First-principles data

At the HSE06 + spin-orbit coupling level, AuIrSe2 (R-3m) shows a undoped Seebeck coefficient (a, 900 K) of -605 μV/K and a undoped Seebeck coefficient (c, 900 K) of -318 μV/K. At the SOGGA level, ScTi2N3 (P-3m1) shows a volume of 9.8 Å³ per atom. According to BEEF-vdW, CdGaAsS (R3m) has a formation energy of -0.51 eV per atom. According to r2SCAN+rVV10 with HSE06 band edges, the trigonal CaZn2As2(0001)/cubic CdSe(111)A heterointerface has a valence offset (film less substrate) of 1.20 eV and a conduction offset (film less substrate) of 1.02 eV. At the DFT (r2SCAN) level, Ba2Pd4InGa3 (P-4m2) shows an electrons per atom (filled shells, In 5p) of 2.0, a band centre from the Fermi level (filled shells, In 5p) of -2.92 eV, an electrons per atom (filled shells, Ga 4s) of 1.4, a band centre from the Fermi level (filled shells, Ga 4s) of -6.19 eV, an electrons per atom (filled shells, Ga 4p) of 2.2 and a band centre from the Fermi level (filled shells, Ga 4p) of -2.51 eV. At the MS2 level, Ir3Ge (Pm-3m) (on the lattice of Ni3Ge) shows a density of states within about 0.2 eV of the Fermi level of 0.724 states/eV per atom and a mean Fermi velocity of 3.645 10⁵ m/s. At the r2SCAN+rVV10 level, TlCaInCl6 (P-31c) shows an electron density of states mass of 1.2 m_e, an effective density of conduction states at 300 K of 3.4e+19 per cm³, a distance to the next conduction band of 0.18 eV, a hole mass of 1.2 m_e, a hole density of states mass of 2.5 m_e and an effective density of valence states at 300 K of 9.7e+19 per cm³. Measurements on Pd3Si (Pnma) find a formation enthalpy of -253 kJ/mol (298 K). According to hybrid DFT (HSE06), Pd3Si (Pnma) has a formation energy of -0.74 eV per atom. According to DFT (r2SCAN), BaAgIn2Sn (Imm2) has an interband ε2 (3 eV) of 15 and an interband ε2 (5 eV) of 5.3. At the DFT (r2SCAN) level, LaZn3Ga (I4mm) shows a shear modulus of 49.0 GPa, a Young's modulus of 122 GPa, a Poisson ratio of 0.24, a density of 6.93 g/cm³, a hydrostatic bulk modulus of 78.5 GPa and a universal anisotropy index of 0.37. When Mg0.75Cd0.25Te (alloy, F-43m) is measured, the band gap is 2.8 eV (film). According to M11, ordered Mg0.75Cd0.25Te (P-43m) (at 1 GPa) has a calculated band gap of 7.09 eV. According to r2SCAN shifted to the HSE06 gap + spin-orbit coupling, Sr3BiAs (Pmmn) has a refractive index at long wavelengths of 3.03, an electronic permittivity of 9.16, a refractive index at 589 nm of 3.46, a birefringence at long wavelengths of 0.134, a birefringence at 589 nm of 0.266 and an onset of direct absorption at 1 per μm of 1.18 eV.